Simulation summary

crystal & space group & system & observed & method & remark & result \\
\hline
Nb$_{2}$Ba$_{4}$TeO$_{12}$ & R3m & N dopant on an O site (N$_\text{O}$), Wyckoff site 9b, x = 0.17, y = 0.83, z = 0.33 & - & r2SCAN with HSE06 band edges & - & zero-phonon line (ZPL) for electron capture at q = 0 2.85 eV; relaxation energy for electron capture in charge state 0 1.27 eV; average phonon energy for electron capture in charge state 0 54 meV; HR factor S, lower limit (e⁻ capture, charge state 0) 23.6; classical barrier for nonradiative electron capture in the 0 charge state 0.50 eV; photoluminescence peak energy for radiative recombination of a conduction-band electron with the defect in charge state 0 1.58 eV \\
SrGa6 & P4/mmm & - & - & r²SCAN & - & spectral position of the reflectivity minimum 480 nm; reflectance at the local minimum of the reflection spectrum 58 % \\
CuTi$_{4}$N$_{2}$ & Cmcm & - & - & r²SCAN & - & mean atoms-in-molecules (AIM) basin volume for Ti 10.2 Å³; mean atoms-in-molecules (AIM) basin volume for Cu 19.9 Å³; mean atoms-in-molecules (AIM) basin volume for N 11.8 Å³ \\
Ca$_{3}$MgFe$_{2}$C$_{6}$O$_{18}$ & P$\bar{1}$ & T/K = 600 & - & r2SCAN+U & - & lattice thermal conductivity κ$_{L}$ 2.3 W m⁻¹ K⁻¹; lattice thermal conductivity without isotope scattering 2.3 W m⁻¹ K⁻¹; lattice thermal conductivity at a grain size of 100 nm 2.1 W m⁻¹ K⁻¹; lattice thermal diffusivity 0.72 mm²/s; isochoric heat capacity Cv 3.16 MJ/(m³ K); heat-capacity-weighted anharmonic linewidth (% of frequency) 5.2 \\
LiCu3TiTe4 & P-43m & - & - & GGA-PBEsol & - & V/N 24 A^3/atom \\
delafossite palladium cobaltate & - & - & plasma energy = 4.13 eV (in the basal plane, at 295 K, from the optical conductivity, on a single crystal) & r2SCAN+U & - & unscreened intraband plasma energy 3.87 eV; lowest bare plasma energy over all polarisations 0.40 eV; lowest plasmon excitation energy 8.76 eV; onset of interband transitions 0.73 eV; solar absorptance of an opaque sample 58 %; VLT (10 nm film) 49 % \\
Ba2NdAlO5 & P21 & - & - & HSE06 & 4f levels left out & calculated smallest direct band-gap energy E$_{g}$,dir 5.33 eV \\
AgCuS (silver copper sulfide) & Pnma & Co dopant on a Cu site (Co$_\text{Cu}$) & - & r2SCAN with HSE06 band edges & - & donor level (+1/0) above E$_{v}$ 0.41 eV; donor ionization energy (+1/0) 0.82 eV \\
Nb3Rh8Pd5 & C2/m & - & - & r²SCAN & - & volumetric mass density 11.58 g/cm^3; decomposition energy (negative if stable) 40 meV atom⁻¹; cohesive energy E$_{c}$ 5.62 eV/atom; total density of states (TDOS) at E$_{F}$ 0.77 per eV per atom \\
AgNiO$_{4}$ & P$\bar{1}$ & - & - & r2SCAN+U & - & ρλ figure of merit along the worst transport axis 311 ×10⁻¹⁶ Ω m² \\
TlVO$_{5}$Te & Pna2$_{1}$ & - & density = 6.103 g/cm³ (single crystal, calculated from X-ray cell, X-ray diffraction) & r²SCAN & - & E_above_hull 0.0 meV atom⁻¹; cohesive energy E$_{c}$ 4.63 eV/atom; volumetric mass density 6.18 g/cm^3; formation energy with SOC -1.692 eV/atom \\
ML α-In$_{2}$Se$_{3}$ (tetrahedral In down) supported on NbC(100) & - & - & - & r2SCAN+rVV10 with HSE06 band edges & this method failed a lab check: a barrier's change between two contacts, against spectra & φ$_{Bn}$ -0.005 eV; φ$_{Bp}$ 1.543 eV \\